## Cs3Ce2ThTe6 (space group C2/m)
r²SCAN+rVV10 results
E_above_hull: 6 meV/atom
cohesion energy: 4.29 eV atom⁻¹
electronic density of states at the Fermi level N(EF): 0.76 per eV per atom
band-structure Sommerfeld coefficient γ_band: 21.4 mJ/(mol K²)
calculated density: 5.58 g/cc
formation energy with SOC: -1.580 eV atom⁻¹

## DyTiSi (space group P4/nmm)
r2SCAN meta-GGA results
E_above_hull: 0.0 meV/atom
electronic density of states at the Fermi level N(EF): 0.41 per eV per atom
band-structure Sommerfeld coefficient γ_band: 2.88 mJ/(mol K²)
calculated density: 6.43 g/cc
non-4f contribution to the total magnetic moment: 0.20 μB per formula unit

## Pd15GaBi4 (space group P4/mmm)
r2SCAN meta-GGA results
E_above_hull: 20 meV/atom
cohesion energy: 3.95 eV atom⁻¹
electronic density of states at the Fermi level N(EF): 0.61 per eV per atom
band-structure Sommerfeld coefficient γ_band: 28.6 mJ/(mol K²)
calculated density: 12.42 g/cc
formation energy with SOC: -0.230 eV atom⁻¹

## La6Al2O (space group Fm-3m)
r2SCAN meta-GGA results
E_above_hull: 121 meV/atom
cohesion energy: 4.54 eV atom⁻¹
electronic density of states at the Fermi level N(EF): 0.82 per eV per atom
band-structure Sommerfeld coefficient γ_band: 17.46 mJ/(mol K²)
calculated density: 5.80 g/cc

## NbCo6Ti5 (space group Cmmm)
PBEsol+DMFT results
Sommerfeld constant: 77.16 mJ/(mol K²)

## Ca2GeN2 (space group P42/mbc)
r2SCAN meta-GGA results
E_above_hull: 0.0 meV/atom
cohesion energy: 4.49 eV atom⁻¹
electronic density of states at the Fermi level N(EF): 0.06 per eV per atom
band-structure Sommerfeld coefficient γ_band: 0.65 mJ/(mol K²)
calculated density: 3.85 g/cc

## orthorhombic NiGe (space group Pnma)
r²SCAN, harmonic, at constant volume results
Cv (r2SCAN, harmonic, T = 298 K): 46.4 J/(mol K)

## BaCd2Ge2 (space group I4/mmm)
r2SCAN meta-GGA results
S_vib(50 K): 40.5 J/(mol K)
S_vib(100 K): 99.5 J/(mol K)
S_vib(200 K): 177.0 J/(mol K)
S_vib(298 K): 225.0 J/(mol K)
S_vib(600 K): 311.0 J/(mol K)
S_vib(1000 K): 374.5 J/(mol K)

## Ti8NbMo2 (space group C2/m)
r2SCAN meta-GGA results
E_above_hull: 52 meV/atom
cohesion energy: 5.01 eV atom⁻¹
electronic density of states at the Fermi level N(EF): 1.35 per eV per atom
band-structure Sommerfeld coefficient γ_band: 34.9 mJ/(mol K²)
calculated density: 5.97 g/cc

## NaBaRh4P4 (space group Cmmm)
r2SCAN meta-GGA results
E_above_hull: 0.0 meV/atom
cohesion energy: 4.79 eV atom⁻¹
electronic density of states at the Fermi level N(EF): 0.34 per eV per atom
band-structure Sommerfeld coefficient γ_band: 8.1 mJ/(mol K²)
calculated density: 6.03 g/cc

## La3Pd4Cu4 (space group Immm)
r2SCAN meta-GGA results
E_above_hull: 93 meV/atom
cohesion energy: 4.46 eV atom⁻¹
electronic density of states at the Fermi level N(EF): 0.43 per eV per atom
band-structure Sommerfeld coefficient γ_band: 11.1 mJ/(mol K²)
calculated density: 8.45 g/cc

## Y3RhZn2 (space group P4/mmm)
PBEsol+DMFT results
Sommerfeld constant: 9.570 mJ/(mol K²)

## EuCu2Ge2 (space group I4/mmm)
r2SCAN meta-GGA results
constant-volume heat capacity at 50 K: 45.5 J/(mol K)
constant-volume heat capacity at 100 K: 88.5 J/(mol K)
constant-volume heat capacity at 200 K: 113.5 J/(mol K)
constant-volume heat capacity at 298 K: 119.5 J/(mol K)
constant-volume heat capacity at 600 K: 123.5 J/(mol K)
constant-volume heat capacity at 1000 K: 124.0 J/(mol K)

## Mo2N (space group R-3m)
r2SCAN meta-GGA results
E_above_hull: 60 meV/atom
cohesion energy: 5.65 eV atom⁻¹
electronic density of states at the Fermi level N(EF): 0.53 per eV per atom
band-structure Sommerfeld coefficient γ_band: 3.78 mJ/(mol K²)
calculated density: 9.53 g/cc
experimental value: Mo2N (cubic, Fm-3m): density 9.46 g/cm³ (298 K)

## GaTe (space group R-3m)
r²SCAN+rVV10 results
S_vib(50 K): 14.6 J/(mol K)
S_vib(100 K): 34.4 J/(mol K)
S_vib(200 K): 63.0 J/(mol K)
S_vib(298 K): 81.6 J/(mol K)
S_vib(600 K): 115.6 J/(mol K)
S_vib(1000 K): 141.0 J/(mol K)
experimental value: GaTe (C2/m): standard entropy 80.7 J/(mol K) (298 K, low-temperature calorimetry)

## Zr4Co3NiSi4 (space group I-42m), +0.5% biaxial strain in the (001) plane
PBEsol+DMFT results
Sommerfeld constant: 69.23 mJ/(mol K²)

## a-In0.84Sn0.16Ox
r²SCAN+rVV10 results
remark: a learned potential made the glass
vibrational entropy (300 K): 2.65 k_B per atom
zero-point vibrational energy (ZPVE): 61.2 meV/atom

## AgTeCl6 (space group C2/m)
r²SCAN+rVV10 results
E_above_hull: 54 meV/atom
cohesion energy: 2.36 eV atom⁻¹
electronic density of states at the Fermi level N(EF): 0.36 per eV per atom
band-structure Sommerfeld coefficient γ_band: 6.72 mJ/(mol K²)
calculated density: 3.62 g/cc
formation energy with SOC: -0.657 eV atom⁻¹

## CaYMg2 (space group P4/mmm)
r2SCAN meta-GGA results
E_above_hull: 13 meV/atom
cohesion energy: 2.50 eV atom⁻¹
electronic density of states at the Fermi level N(EF): 0.69 per eV per atom
band-structure Sommerfeld coefficient γ_band: 6.48 mJ/(mol K²)
calculated density: 2.51 g/cc

## NiPdF2 (space group R-3m)
r²SCAN+U+rVV10 results
E_above_hull: 533 meV/atom
electronic density of states at the Fermi level N(EF): 0.82 per eV per atom
band-structure Sommerfeld coefficient γ_band: 7.72 mJ/(mol K²)
calculated density: 6.03 g/cc

## Ba8PdAu2Zn (space group P2/m)
r2SCAN meta-GGA results
E_above_hull: 40 meV/atom
cohesion energy: 2.80 eV atom⁻¹
electronic density of states at the Fermi level N(EF): 0.73 per eV per atom
band-structure Sommerfeld coefficient γ_band: 20.5 mJ/(mol K²)
calculated density: 4.68 g/cc
formation energy with SOC: -0.400 eV atom⁻¹

## Mg16Zn12Sn (space group Cm)
r2SCAN meta-GGA results
E_above_hull: 58 meV/atom
cohesion energy: 1.74 eV atom⁻¹
electronic density of states at the Fermi level N(EF): 0.32 per eV per atom
band-structure Sommerfeld coefficient γ_band: 22.0 mJ/(mol K²)
calculated density: 4.03 g/cc
formation energy with SOC: -0.072 eV atom⁻¹

## Ag4AsSe4Cl (space group I-4), temperature: 600
self-consistent phonons (a learned potential corrected by r²SCAN, on DFT's structure as the potential relaxed it when warm) results
static ω_min in the supercell (SCPH, r2SCAN-corrected ML potential, T = 600 K): 15 cm-1
static-limit frequency of the lowest-lying mode that doubles the unit cell, from SCPH at 600 K with a machine-learned potential corrected to the r2SCAN level: 15 cm-1
static SCPH frequency of the lowest zone-center optical mode at 600 K using an r2SCAN-corrected MLIP: 23 cm-1
anharmonicity measure σ at 600 K from SCPH with an r2SCAN-corrected potential: 0.51
vibrational free energy at 600 K from SCPH with an r2SCAN-corrected potential: -228.5 meV/atom
SCPH phonon entropy Sph(600 K) from an ML potential with an r²SCAN correction: 617 J/(mol K)

## VZn2Al8 (space group C2/m)
r2SCAN meta-GGA results
E_above_hull: 62 meV/atom
cohesion energy: 3.36 eV atom⁻¹
electronic density of states at the Fermi level N(EF): 0.37 per eV per atom
band-structure Sommerfeld coefficient γ_band: 9.6 mJ/(mol K²)
calculated density: 3.90 g/cc

## Sc2Mg2Ag3 (space group R-3m)
r2SCAN meta-GGA results
E_above_hull: 68 meV/atom
cohesion energy: 3.03 eV atom⁻¹
electronic density of states at the Fermi level N(EF): 0.49 per eV per atom
band-structure Sommerfeld coefficient γ_band: 8.12 mJ/(mol K²)
calculated density: 5.34 g/cc

## α-ZnP2
first-order quasi-harmonic phonons in HSE06 (with r²SCAN's k-mesh correction) results
αL (directional avg., 300 K, HSE06): 6.9 ×10⁻⁶ K⁻¹
average linear CTE (300–1000 K, HSE06): 7.8 ×10⁻⁶ K⁻¹
average Grüneisen parameter at room temperature (HSE06): 0.85
rate of pressure rise with temperature at constant volume (HSE06, 300 K): 1.50 MPa/K
HSE06 bulk modulus (Reuss average) at room temperature: 71.9 GPa
constant-pressure heat capacity Cp at room temperature (HSE06): 64.2 J/(mol K)
experimental value: bulk modulus 63.6 GPa (single crystal, ultrasonic velocities); ZnP2 (phase not stated): heat capacity 73.2 J/(mol K) (298 K)

## Y4IrIn (space group F-43m)
r2SCAN meta-GGA results
S_vib(50 K): 37.8 J/(mol K)
S_vib(100 K): 104.4 J/(mol K)
S_vib(200 K): 195.6 J/(mol K)
S_vib(298 K): 253.2 J/(mol K)
S_vib(600 K): 356.4 J/(mol K)
S_vib(1000 K): 432.6 J/(mol K)

## AgCrSnS4 (space group Imma)
r2SCAN meta-GGA results
S_vib(50 K): 21.7 J/(mol K)
S_vib(100 K): 64.4 J/(mol K)
S_vib(200 K): 145.6 J/(mol K)
S_vib(298 K): 205.1 J/(mol K)
S_vib(600 K): 320.6 J/(mol K)
S_vib(1000 K): 408.8 J/(mol K)

## Ba8AgAu5 (space group I-4)
r2SCAN meta-GGA results
E_above_hull: 11 meV/atom
cohesion energy: 3.20 eV atom⁻¹
electronic density of states at the Fermi level N(EF): 0.96 per eV per atom
band-structure Sommerfeld coefficient γ_band: 31.6 mJ/(mol K²)
calculated density: 6.99 g/cc
formation energy with SOC: -0.609 eV atom⁻¹

## Ca2PuTiN4 (space group P2/m)
r2SCAN meta-GGA results
E_above_hull: 73 meV/atom
cohesion energy: 5.38 eV atom⁻¹
electronic density of states at the Fermi level N(EF): 0.07 per eV per atom
band-structure Sommerfeld coefficient γ_band: 1.20 mJ/(mol K²)
calculated density: 6.72 g/cc
formation energy with SOC: -1.498 eV atom⁻¹

## Cu(NO3)2 (space group P-1)
r²SCAN+rVV10 results
S_vib(100 K): 44.1 J/(mol K)
S_vib(200 K): 105.3 J/(mol K)
S_vib(298 K): 153.9 J/(mol K)
S_vib(600 K): 267.3 J/(mol K)
S_vib(1000 K): 367.2 J/(mol K)

## Ga4SbAs3 (space group P-43m)
r²SCAN+rVV10, harmonic, at constant volume results
Cv (r2SCAN, harmonic, T = 298 K): 186.4 J/(mol K)